Computed values

La10Ag8ZnPt (space group I4/mmm) was studied in SevenNet-0 (machine-learned potential), where its volume equals 28 Å³ per atom.

NiP (space group Pbca) was studied in r²SCAN, where its volume equals 12 Å³ per atom. Experiment gives it a volume of 12.72 Å³/atom (diffraction).

KLiCdH4 (space group P63) was studied in r²SCAN, where its volume equals 16 Å³ per atom.

Within TPSS, tetragonal LaVO4 (at 1.5 GPa) is found to have a volume of 15 Å³ per atom. Experimentally, LaVO4 (P21/c) at ambient pressure has a volume of 13.91 Å³/atom (diffraction).

VFe2Ni (space group P4/mmm) (at 2.5 GPa) was studied in AM05 (remark: doubtful), where its volume equals 11 Å³ per atom.

monoclinic SrSbO3 (space group P21/c) was studied in r²SCAN, where its volume equals 14 Å³ per atom.

cubic HfCoRhSn (space group F-43m) was studied in r²SCAN, where its volume equals 16 Å³ per atom.

Within r²SCAN, Li3SrCuN2 (space group I41md) is found to have a volume of 14 Å³ per atom.

Within r²SCAN+rVV10, trigonal RbAgAl2I8 (space group P-3) is found to have a volume of 39 Å³ per atom.

Within r²SCAN, chalcopyrite CuBSe2 (space group I-42d) (at 6 GPa) is found to have a volume of 16 Å³ per atom.

monoclinic NiGaO2 (space group P21/m) was studied in r²SCAN, where its volume equals 11 Å³ per atom.

monoclinic ScZrC (space group C2/m) was studied in r²SCAN, where its volume equals 17 Å³ per atom.

orthorhombic La7SbS5 (space group Cmcm) was studied in r²SCAN+rVV10, where its volume equals 28 Å³ per atom.

monoclinic RbCuCrTe2S (space group P21/m) was studied in r²SCAN+rVV10, where its volume equals 26 Å³ per atom.

Within r²SCAN, trigonal Rh2Au3Zn4 (space group P-3m1) is found to have a volume of 15 Å³ per atom.

Within r²SCAN, hexagonal BaSrIn2Sn2 (space group P63/mmc) is found to have a volume of 33 Å³ per atom.